Simulation summary

Formula	Symmetry	System	Method	Remark	Result	measured
AgAsBa	P63/mmc	La substituting for Ba (La_{Ba})	HSE06 hybrid DFT	-	transition level above valence band (+1/0) 0.69 eV; transition level below conduction band (+1/0) 0.00 eV	-
As4HfNi2Pd2Ti2	Pm	-	r2SCAN meta-GGA	-	nearest neighbours (Ni–As) 2.31 Å; nearest neighbours (Pd–As) 2.50 Å; nearest neighbours (Ti–As) 2.55 Å; nearest neighbours (Hf–As) 2.72 Å	-
CaNbO6Sb	P-31c	at 300 K	r2SCAN meta-GGA	-	lattice thermal conductivity 6.3 W/(m K); isotopically pure lattice thermal conductivity 6.3 W/(m K); lattice thermal conductivity in 100 nm grains 4.3 W/(m K); lattice thermal diffusivity 2.7 mm²/s; isochoric heat capacity 2.32 MJ/(m³ K); heat capacity weighted anharmonic linewidth percent of frequency 2.0	-
CsPbCO3F	P-6m2	+0.5% biaxial strain in the (0001) plane	r2SCAN meta-GGA	-	volume 18 Å³/atom	unstrained CsPbCO3F (P-6m2): volume 18.35 Å³/atom (293 K, diffraction)
FeIO6Sr	P312	-	r²SCAN shifted to the HSE06 gap	-	onset of direct absorption at 1 per μm 3.52 eV; calculated onset above band gap 0.10 eV; onset of direct absorption at 10 per μm 4.96 eV; direct absorption at 589 nm 0.00 per μm; efficiency of an ideal solar cell 0.5 μm thick by direct absorption 0.9 %	-
Nd2O7Ru2	Fd-3m	-	r2SCAN meta-GGA	4f levels left out	energy above hull 3 meV/atom; density 7.16 g/cm³; net moment without 4f moments 0.00 μB per formula unit	-
δ-Al3Ni2	-	+0.75% shear strain between [0001] and [11-20]	HSE06 hybrid DFT	-	lowest optical phonon at the zone centre (negative if imaginary) 205.0 cm⁻¹	-
CaGa2P2	P63/mmc	-	r2SCAN meta-GGA	-	rms displacement along one axis at 0 K (Ca) 0.051 Å; rms displacement along one axis at 0 K (Ga) 0.043 Å; rms displacement along one axis at 0 K (P) 0.049 Å	-
IMgS2Sb	C2/m	-	r²SCAN+rVV10 shifted to the HSE06 gap	-	refractive index at 589 nm (at 37° from c) 2.76; refractive index at 589 nm (along b) 3.16; refractive index at 589 nm (at 40° from a) 3.32	-
Bi2O5Sr2	P21/m	Bi vacancy (V_{Bi}), site 2e at 0.62 0.25 0.04, in the growth that favours it most	r²SCAN with HSE06 band edges	-	formation energy with Fermi level at valence band top (charge -3) 9.88 eV	-
AlB8Nb2Ti	P6/mmm	-	r2SCAN meta-GGA	-	absorption of a small sphere in water (400 to 700 nm) 13 μm²/μm³; absorption of a small sphere in water (700 to 1350 nm) 5.3 μm²/μm³	-
MgPb3Sn2Te6	C2/m	-	r²SCAN+rVV10	-	volume 32 Å³/atom	-